CaCu5-type SrCu5 in P6/mmm
functional: DFT-LDA
remark: without LO-TO splitting
highest Γ-point phonon frequency: 268 cm⁻¹

Ni-Al compound NiAl2 in P-3m1
functional: GGA-PBEsol
remark: without LO-TO splitting
highest Γ-point phonon frequency: 361 cm⁻¹

TaCoNiAl in P4mm
functional: SevenNet-0 (machine-learned potential)
remark: without LO-TO splitting
highest Γ-point phonon frequency: 280 cm⁻¹

Ga2BAs2Sb in I-4m2
functional: GGA-PBEsol
remark: without LO-TO splitting
highest Γ-point phonon frequency: 550 cm⁻¹

InGa2PAs2 in I-4m2
functional: GGA-PBEsol
remark: without LO-TO splitting
highest Γ-point phonon frequency: 334 cm⁻¹

ordered Ga0.5Al0.5P in P-4m2
functional: GGA-PBEsol
remark: without LO-TO splitting
highest Γ-point phonon frequency: 434 cm⁻¹

AlB2-type scandium diboride
functional: PET-OMAD-S (machine-learned potential)
remark: without LO-TO splitting
highest Γ-point phonon frequency: 766 cm⁻¹

rock-salt BaTe in Fm-3m
functional: GGA-PBEsol
remark: without LO-TO splitting
highest Γ-point phonon frequency: 96 cm⁻¹

rock-salt TiN in Fm-3m, -3.6% uniaxial strain along [110], other dimensions held
functional: GFN1-xTB (tight binding)
remark: without LO-TO splitting
highest Γ-point phonon frequency: 337 cm⁻¹

BiThO3(IO3) in P21/c
functional: r2SCAN+D4
remark: without LO-TO splitting
highest Γ-point phonon frequency: 782 cm⁻¹

ordered In0.25Al0.75Sb in P-43m
functional: PET-OMAD-S (machine-learned potential)
remark: without LO-TO splitting
highest Γ-point phonon frequency: 316 cm⁻¹

12R-Cs2NaAlF6
functional: r²SCAN
remark: without LO-TO splitting
highest Γ-point phonon frequency: 623 cm⁻¹

Ti3CN in R3m
functional: PET-OMat-S (machine-learned potential)
remark: without LO-TO splitting
highest Γ-point phonon frequency: 630 cm⁻¹

BaTiO3 (barium metatitanate) in P4mm
functional: GGA-PBEsol
remark: without LO-TO splitting
highest Γ-point phonon frequency: 724 cm⁻¹
measured: BaTiO3 (tetragonal perovskite, P4mm): highest zone-centre phonon = 520 cm⁻¹ (powder, 300 K, Raman spectroscopy)

rock-salt TaC in Fm-3m, at 7.5 GPa
functional: PET-OMAD-S (machine-learned potential)
remark: without LO-TO splitting
highest Γ-point phonon frequency: 588 cm⁻¹

Lu-Tl compound LuTl3 in Pm-3m
functional: PET-OMAD-S (machine-learned potential)
remark: without LO-TO splitting
highest Γ-point phonon frequency: 98 cm⁻¹

Si8C5Ge3 in Cm
functional: PET-OMat-S (machine-learned potential)
remark: without LO-TO splitting
highest Γ-point phonon frequency: 781 cm⁻¹

Au-Cu-In compound AuCuIn2 in P-3m1
functional: GGA-PBEsol
remark: without LO-TO splitting
highest Γ-point phonon frequency: 209 cm⁻¹

RbNaSiO3 in Pc
functional: r²SCAN
remark: without LO-TO splitting
highest Γ-point phonon frequency: 1095 cm⁻¹

TiAl3-type NbGa3
functional: GGA-PBEsol
remark: without LO-TO splitting
highest Γ-point phonon frequency: 251 cm⁻¹

TiTaO4I in Pmm2
functional: r2SCAN+rVV10
remark: without LO-TO splitting
highest Γ-point phonon frequency: 721 cm⁻¹

LuGaF6 (lutetium gallium fluoride) in R-3
functional: r²SCAN
remark: without LO-TO splitting
highest Γ-point phonon frequency: 636 cm⁻¹

CaF2-type nickel disilicide, +4.5% shear, axes [001] and [110]
functional: GGA-PBEsol
remark: without LO-TO splitting
highest Γ-point phonon frequency: 346 cm⁻¹

CaZn2O3 in I4/mmm
functional: SevenNet-0 (machine-learned potential)
remark: without LO-TO splitting
highest Γ-point phonon frequency: 523 cm⁻¹

RbKWO4 (rubidium potassium tungsten oxide) in Cmcm
functional: r²SCAN
remark: without LO-TO splitting
highest Γ-point phonon frequency: 944 cm⁻¹

ordered PbSi0.5Ge1.5 in Cm
functional: GGA-PBE
remark: without LO-TO splitting
highest Γ-point phonon frequency: 342 cm⁻¹

Nb2Si2C3 in I4/mmm
functional: GGA-PBEsol
remark: without LO-TO splitting
highest Γ-point phonon frequency: 727 cm⁻¹

zinc-blende ZnSe in F-43m, -1% biaxial strain in the (111) plane
functional: GGA-PBE
remark: without LO-TO splitting
highest Γ-point phonon frequency: 200 cm⁻¹
measured: unstrained ZnSe (zincblende, F-43m): highest zone-centre phonon = 207 cm⁻¹ (Raman scattering)

antifluorite dipotassium telluride, +1% uniaxial strain parallel to [001]
functional: GGA-PBEsol
remark: without LO-TO splitting
highest Γ-point phonon frequency: 112 cm⁻¹

chalcopyrite AgAlS2 in I-42d
functional: PET-OMAD-S (machine-learned potential)
remark: without LO-TO splitting
highest Γ-point phonon frequency: 432 cm⁻¹

Pb2ZnSTe2 in P-3m1
functional: GGA-PBEsol
remark: without LO-TO splitting
highest Γ-point phonon frequency: 193 cm⁻¹

CaPa2N4 in P2/m
functional: r²SCAN
remark: without LO-TO splitting
highest Γ-point phonon frequency: 634 cm⁻¹